Computed values

* CuMnSnS4 (space group #74): r²SCAN Cv (T = 50 K) 39.2 J/(mol K), Cv (T = 100 K) 93.8 J/(mol K), Cv (T = 200 K) 144.2 J/(mol K), Cv (T = 298 K) 159.6 J/(mol K), Cv (T = 600 K) 170.8 J/(mol K), Cv (T = 1000 K) 172.9 J/(mol K)
* SrZnO2 (strontium zincate) (space group #62): r²SCAN Cv (T = 50 K) 16.0 J/(mol K), Cv (T = 100 K) 43.2 J/(mol K), Cv (T = 200 K) 72.4 J/(mol K), Cv (T = 298 K) 84.8 J/(mol K), Cv (T = 600 K) 95.6 J/(mol K), Cv (T = 1000 K) 98.0 J/(mol K)
* HfFeRuSn (space group F-43m): r²SCAN Cv (T = 50 K) 22.0 J/(mol K), Cv (T = 100 K) 61.2 J/(mol K), Cv (T = 200 K) 87.2 J/(mol K), Cv (T = 298 K) 94.0 J/(mol K), Cv (T = 600 K) 98.4 J/(mol K), Cv (T = 1000 K) 99.2 J/(mol K)
* AuGaSe2 (space group #84): r2SCAN+rVV10 Cv (T = 50 K) 42.8 J/(mol K), Cv (T = 100 K) 69.6 J/(mol K), Cv (T = 200 K) 89.6 J/(mol K), Cv (T = 298 K) 94.8 J/(mol K), Cv (T = 600 K) 98.4 J/(mol K), Cv (T = 1000 K) 99.2 J/(mol K)
* Cu2ZnSnSeS3 (space group #1): r²SCAN Cv (T = 50 K) 60.8 J/(mol K), Cv (T = 100 K) 117.6 J/(mol K), Cv (T = 200 K) 168.8 J/(mol K), Cv (T = 298 K) 184.0 J/(mol K), Cv (T = 600 K) 195.2 J/(mol K), Cv (T = 1000 K) 198.4 J/(mol K)
* Ba2CuOsO6 (space group #139): r²SCAN Cv (T = 50 K) 51 J/(mol K), Cv (T = 100 K) 112 J/(mol K), Cv (T = 200 K) 181 J/(mol K), Cv (T = 298 K) 211 J/(mol K), Cv (T = 600 K) 238 J/(mol K), Cv (T = 1000 K) 245 J/(mol K)
* Sc6NbO12 (space group #148): r²SCAN Cv (T = 50 K) 44 J/(mol K), Cv (T = 100 K) 141 J/(mol K), Cv (T = 200 K) 296 J/(mol K), Cv (T = 298 K) 372 J/(mol K), Cv (T = 600 K) 445 J/(mol K), Cv (T = 1000 K) 464 J/(mol K)
* MnVO(PO4) (space group #2): r2SCAN+U Cv (T = 50 K) 15.2 J/(mol K), Cv (T = 100 K) 50.4 J/(mol K), Cv (T = 200 K) 104.0 J/(mol K), Cv (T = 298 K) 136.0 J/(mol K), Cv (T = 600 K) 176.0 J/(mol K), Cv (T = 1000 K) 190.4 J/(mol K)
* BaHg2O2Cl2 (space group P4/mbm): r²SCAN Cv (T = 50 K) 72.1 J/(mol K), Cv (T = 100 K) 112.7 J/(mol K), Cv (T = 200 K) 144.2 J/(mol K), Cv (T = 298 K) 158.2 J/(mol K), Cv (T = 600 K) 170.1 J/(mol K), Cv (T = 1000 K) 172.9 J/(mol K)
* CaGeF (space group #166): r²SCAN Cv (T = 50 K) 15.0 J/(mol K), Cv (T = 100 K) 40.8 J/(mol K), Cv (T = 200 K) 62.7 J/(mol K), Cv (T = 298 K) 69.0 J/(mol K), Cv (T = 600 K) 73.2 J/(mol K), Cv (T = 1000 K) 74.4 J/(mol K)
* CH3KO4S (space group #14): r2SCAN+rVV10 Cv (T = 50 K) 38 J/(mol K), Cv (T = 100 K) 73 J/(mol K), Cv (T = 200 K) 108 J/(mol K), Cv (T = 298 K) 131 J/(mol K), Cv (T = 600 K) 179 J/(mol K), Cv (T = 1000 K) 210 J/(mol K)
* K6CdO4 (space group #186): r²SCAN Cv (T = 50 K) 78 J/(mol K), Cv (T = 100 K) 166 J/(mol K), Cv (T = 200 K) 233 J/(mol K), Cv (T = 298 K) 254 J/(mol K), Cv (T = 600 K) 268 J/(mol K), Cv (T = 1000 K) 273 J/(mol K)
* BiNiIO6 (space group #163): r²SCAN Cv (T = 50 K) 32.4 J/(mol K), Cv (T = 100 K) 72.9 J/(mol K), Cv (T = 200 K) 136.8 J/(mol K), Cv (T = 298 K) 171.9 J/(mol K), Cv (T = 600 K) 208.8 J/(mol K), Cv (T = 1000 K) 218.7 J/(mol K)
* SrSbF7 (space group P-1): r²SCAN Cv (T = 50 K) 48.6 J/(mol K), Cv (T = 100 K) 102.6 J/(mol K), Cv (T = 200 K) 159.3 J/(mol K), Cv (T = 298 K) 186.3 J/(mol K), Cv (T = 600 K) 212.4 J/(mol K), Cv (T = 1000 K) 219.6 J/(mol K)
* monoclinic Rb2KScF6: r²SCAN Cv (T = 50 K) 83 J/(mol K), Cv (T = 100 K) 146 J/(mol K), Cv (T = 200 K) 203 J/(mol K), Cv (T = 298 K) 224 J/(mol K), Cv (T = 600 K) 242 J/(mol K), Cv (T = 1000 K) 247 J/(mol K)
* NiScON (space group #123): r²SCAN Cv (T = 50 K) 7.2 J/(mol K), Cv (T = 100 K) 29.6 J/(mol K), Cv (T = 200 K) 62.8 J/(mol K), Cv (T = 298 K) 78.8 J/(mol K), Cv (T = 600 K) 93.6 J/(mol K), Cv (T = 1000 K) 97.6 J/(mol K)
* Sr2MnHfS5 (space group #36): r²SCAN Cv (T = 50 K) 63.0 J/(mol K), Cv (T = 100 K) 132.3 J/(mol K), Cv (T = 200 K) 190.8 J/(mol K), Cv (T = 298 K) 207.9 J/(mol K), Cv (T = 600 K) 220.5 J/(mol K), Cv (T = 1000 K) 223.2 J/(mol K)
* CsLiSeO4 (space group #159): r²SCAN Cv (T = 50 K) 45.5 J/(mol K), Cv (T = 100 K) 73.5 J/(mol K), Cv (T = 200 K) 111.3 J/(mol K), Cv (T = 298 K) 132.3 J/(mol K), Cv (T = 600 K) 159.6 J/(mol K), Cv (T = 1000 K) 168.7 J/(mol K)
* Ag2CdSiTe3S (space group #8): r2SCAN+rVV10 Cv (T = 50 K) 92.0 J/(mol K), Cv (T = 100 K) 142.4 J/(mol K), Cv (T = 200 K) 176.8 J/(mol K), Cv (T = 298 K) 188.0 J/(mol K), Cv (T = 600 K) 196.8 J/(mol K), Cv (T = 1000 K) 198.4 J/(mol K)
* LuBiO4 (space group #15): r²SCAN Cv (T = 50 K) 24.6 J/(mol K), Cv (T = 100 K) 55.2 J/(mol K), Cv (T = 200 K) 97.2 J/(mol K), Cv (T = 298 K) 118.8 J/(mol K), Cv (T = 600 K) 140.4 J/(mol K), Cv (T = 1000 K) 146.4 J/(mol K)
* CaO (calcia) (space group #194): r²SCAN Cv (T = 50 K) 3.0 J/(mol K), Cv (T = 100 K) 15.8 J/(mol K), Cv (T = 200 K) 34.6 J/(mol K), Cv (T = 298 K) 41.8 J/(mol K), Cv (T = 600 K) 47.6 J/(mol K), Cv (T = 1000 K) 49.0 J/(mol K); vs expt.: CaO (Fm-3m): heat capacity = 42.24 J/(mol K)
* Ca5Si3 (space group #140): r²SCAN Cv (T = 50 K) 45.6 J/(mol K), Cv (T = 100 K) 120.0 J/(mol K), Cv (T = 200 K) 172.8 J/(mol K), Cv (T = 298 K) 186.4 J/(mol K), Cv (T = 600 K) 196.0 J/(mol K), Cv (T = 1000 K) 198.4 J/(mol K)
* Sc2O3 (scandium(III) oxide) (space group #167): r²SCAN Cv (T = 50 K) 6.0 J/(mol K), Cv (T = 100 K) 29.0 J/(mol K), Cv (T = 200 K) 73.0 J/(mol K), Cv (T = 298 K) 95.0 J/(mol K), Cv (T = 600 K) 116.0 J/(mol K), Cv (T = 1000 K) 121.5 J/(mol K); vs expt.: Sc2O3 (Ia-3): heat capacity = 94.2 J/(mol K) (298.15 K, evaluated compilation)
* Nb2PtSe2S4 (space group C2/m): r2SCAN+rVV10 Cv (T = 50 K) 45.9 J/(mol K), Cv (T = 100 K) 109.8 J/(mol K), Cv (T = 200 K) 178.2 J/(mol K), Cv (T = 298 K) 200.7 J/(mol K), Cv (T = 600 K) 217.8 J/(mol K), Cv (T = 1000 K) 222.3 J/(mol K)
* Ca3SF3 (space group #148): r²SCAN Cv (T = 50 K) 23.8 J/(mol K), Cv (T = 100 K) 82.6 J/(mol K), Cv (T = 200 K) 140.0 J/(mol K), Cv (T = 298 K) 157.5 J/(mol K), Cv (T = 600 K) 170.1 J/(mol K), Cv (T = 1000 K) 172.9 J/(mol K)
* ordered CoGa0.2Al0.8 (space group #123): r²SCAN Cv (T = 50 K) 3.8 J/(mol K), Cv (T = 100 K) 18.6 J/(mol K), Cv (T = 200 K) 36.8 J/(mol K), Cv (T = 298 K) 43.2 J/(mol K), Cv (T = 600 K) 48.0 J/(mol K), Cv (T = 1000 K) 49.2 J/(mol K)
* LiCaN (space group Pnma): r²SCAN Cv (T = 50 K) 4.8 J/(mol K), Cv (T = 100 K) 21.0 J/(mol K), Cv (T = 200 K) 46.8 J/(mol K), Cv (T = 298 K) 59.1 J/(mol K), Cv (T = 600 K) 70.2 J/(mol K), Cv (T = 1000 K) 73.2 J/(mol K)
* InTaO4 (indium orthotantalate) (space group #30): r²SCAN Cv (T = 50 K) 17.4 J/(mol K), Cv (T = 100 K) 47.4 J/(mol K), Cv (T = 200 K) 90.0 J/(mol K), Cv (T = 298 K) 113.4 J/(mol K), Cv (T = 600 K) 138.0 J/(mol K), Cv (T = 1000 K) 145.2 J/(mol K)
* CuCrSe2 (space group R3m): r²SCAN Cv (T = 50 K) 30.4 J/(mol K), Cv (T = 100 K) 64.4 J/(mol K), Cv (T = 200 K) 88.0 J/(mol K), Cv (T = 298 K) 94.0 J/(mol K), Cv (T = 600 K) 98.4 J/(mol K), Cv (T = 1000 K) 99.2 J/(mol K)
* SmMnSbO (space group P4/nmm): r²SCAN Cv (T = 50 K) 30.0 J/(mol K), Cv (T = 100 K) 58.0 J/(mol K), Cv (T = 200 K) 82.0 J/(mol K), Cv (T = 298 K) 90.4 J/(mol K), Cv (T = 600 K) 97.2 J/(mol K), Cv (T = 1000 K) 98.8 J/(mol K)
* W2NCl8 (space group #2): r2SCAN+U+rVV10 Cv (T = 50 K) 81 J/(mol K), Cv (T = 100 K) 152 J/(mol K), Cv (T = 200 K) 220 J/(mol K), Cv (T = 298 K) 245 J/(mol K), Cv (T = 600 K) 266 J/(mol K), Cv (T = 1000 K) 272 J/(mol K)
* La2YScS6 (space group #14): r²SCAN Cv (T = 50 K) 64 J/(mol K), Cv (T = 100 K) 144 J/(mol K), Cv (T = 200 K) 211 J/(mol K), Cv (T = 298 K) 230 J/(mol K), Cv (T = 600 K) 244 J/(mol K), Cv (T = 1000 K) 248 J/(mol K)